DFT results

r2SCAN gives CaLaIr in Pnma a V/N of 26.8 Å3/atom. r2SCAN predicts that Th3Pt3Sb4 in I-43d has a V/N of 24.5 Å3/atom. r2SCAN+rVV10 gives InGeBr3 in Cmcm a V/N of 29.6 Å3/atom. r2SCAN+rVV10 predicts that Bi3P in R3m has a V/N of 30.4 Å3/atom. r2SCAN+SOC gives YPt2Ag in I4/mmm a V/N of 18.1 Å3/atom. PBEsol+D3(BJ) gives wurtzite gallium monophosphide (biaxially strained by +2.4% in the (10-10) plane) a V/N of 20.6 Å3/atom. In the lab, unstrained GaP (F-43m) shows a volume of 20.24 Å³/atom (diffraction). r2SCAN predicts that titanium(II) selenide in P6_3/mmc (under uniaxial strain of -0.5% in the [0001] direction) has a V/N of 17.1 Å3/atom. Experiment gives unstrained TiSe (P63/mmc) a volume of 17.06 Å³/atom (diffraction). HISS predicts that RuPtCuAl3 in I4/mmm has a V/N of 13.2 Å3/atom.